Calculated properties

compound, symmetry, case, method, remark, result, measured
TlTeO₃F₃, "R3, rhombohedral", start: HSE06, GW (G0W0@HSE06), -, theoretical VBM–CBM gap 3.4 eV, -
NbTiMo2, Cmmm, -, PET-OMat-S (machine-learned potential), -, G_H 41.33 GPa; polycrystalline Young's modulus (Hill) 115.5 GPa; ν_H 0.397; isotropic aggregate V_P 5.376 km s⁻¹; polycrystalline shear wave velocity 2.219 km s⁻¹; elastic Debye temperature θ_D 293.9 K, -
HgZnS₂, "P3m1, trigonal", -, DFT (PBEsol), -, elastic stiffness c13 47.91 GPa; elastic stiffness c33 128.0 GPa; elastic stiffness c44 19.83 GPa; ν_H 0.349; isotropic aggregate V_P 3.947 km s⁻¹; polycrystalline shear wave velocity 1.901 km s⁻¹, -
KPdTlAs₂, "Cmcm, orthorhombic", -, r2SCAN+rVV10, -, ε(0) 32, -
Pb₃Hf₂TiO₉, "Cm, monoclinic", -, WC, doubtful, hole eff. mass (directional harmonic avg.) 0.724 m_e, -
InGaO₃ II, -, -, PET-OMat-S (machine-learned potential), -, lowest ω_opt(Γ) (< 0 if imaginary) 81.20 cm-1; direction-averaged lattice contribution to the thermal conductivity at 300 K 16.83 W/m·K; lattice contribution to the thermal conductivity normal to the c axis at 300 K 18.14 W/m·K; lattice contribution to the c-axis thermal conductivity at 300 K 14.22 W/m·K; average κ_L at 300 K (isotopically pure) 16.90 W/m·K, -
β-platinum diiodide, -, -, r2SCAN+D4, -, volume 33 Å^3/atom, -
K₂PdC₂, "P3̄m1, trigonal", "(112̄0) surface, d_slab = 7.8 Å", DFT (PBE), -, E_vac − E_VBM 3.0 eV, -
4H-SnS2, P63mc, "sheet, 5 layers", PBE+D3(BJ), -, cleavage energy E_cl 0.3 J/m^2, -
YbLuNi₂, "Fm3̄m, cubic", -, "a learned potential, at 300 K with vibrations, on a structure that the potential relaxed and DFT didn't", -, volume at 300 K from a machine-learned potential including vibrational effects 17.96 Å^3/atom, -
rock-salt cadmium(II) oxide, -, -, DFT (PBE), -, volume 14 Å^3/atom, volume = 12.94 Å³/atom (diffraction)
B3 zinc(II) oxide, -, biaxially strained by -1% in the (111) plane, HSE06@PBE, -, theoretical direct band gap 2.470 eV, "unstrained ZnO (zinc blende, F-43m): band gap = 3.27 eV"
RbAl₃P₆O₂₀, "C222₁, orthorhombic", -, r2SCAN meta-GGA, -, fully quasi-harmonic mean linear thermal expansivity at T = 300 K computed with r2SCAN 6.9 ppm/K; percentage of the positive CTE contribution offset by negative-Grüneisen modes at 300 K (r2SCAN) 0.0 %; minimum axial CTE at 300 K (r2SCAN) 5.2 ppm/K, -
LaAl₂Ge₂, "P3̄m1, trigonal", uniaxially strained by +1% along [0001], DFT (PBE), -, density of states within about 0.2 eV of the Fermi energy 0.362 states/eV per atom; strain energy per atom 0.669 meV/atom; applied uniaxial stress (σ > 0 for tension) 0.807 GPa, -
1T-PtSSe, -, "nanosheet, 2-layer", DFT-LDA, -, cleavage energy E_cl 0.4 J/m^2, -
PdTe2, P-3m1, -3% uniaxial strain along [11-20], DFT (PBE), -, density of states within about 0.2 eV of the Fermi energy 0.488 states/eV per atom; average v_F 6.573 10⁵ m/s; strain energy per atom 4.825 meV/atom; applied uniaxial stress (σ > 0 for tension) -2.015 GPa, -
Ti2W5Co, P4/mmm, -, r2SCAN meta-GGA, the magnetic order is undecided, magnetic moment 0.0 Bohr magnetons per atom, -
"SiH2Cl(NMe2), 150 °C", -, -, B3LYP-D3(BJ) energies with OrbMol vibrations in transition-state theory, -, log₁₀ S (selectivity for oxide) 0.51, -
sodium tantalum oxide, "R3̄c, rhombohedral", -, r2SCAN+rVV10, -, formation enthalpy -2.9 eV atom⁻¹, "NaTaO3 (orthorhombic perovskite, Pnma): formation enthalpy = -1378 kJ/mol (powder, 298 K, oxide melt solution calorimetry with thermochemical cycle)"
AlB2-type magnesium diboride, -, uniaxially strained by +1.6% along [0001], DFT (PBEsol), doubtful, electrical resistivity at 300 K 6 micro-ohm cm, "unstrained MgB2 (AlB2 type, P6/mmm): resistivity = 10 μΩ cm (300 K, clean sample)"
Ruddlesden–Popper Rb₂La₂Ti₃O₁₀, -, -, r2SCAN+rVV10, -, mass per unit volume 5.45 g/cm3; signed distance to the hull of all other phases (positive above) -25 meV/atom; cohesion energy 6.50 eV atom⁻¹, -
Ca7Mg5Te4O24, P1, -, r2SCAN meta-GGA, -, ε(0) 14, -
SiGe, P-6m2, +1.2% biaxial strain in the (0001) plane, DFT (PBEsol), doubtful: the gap is so narrow that the bands may be inverted, hole eff. mass (directional harmonic avg.) 0.159 m_e, -
Mn4Co4C, I4/mmm, -, r2SCAN meta-GGA, -, largest local moment 2.89 Bohr magnetons; saturation magnetic polarisation J_s 2.04 T; unsigned degree of spin polarisation at E_F 38 %; energy change from FM to the most stable non-FM ordering 169 meV per magnetic atom, -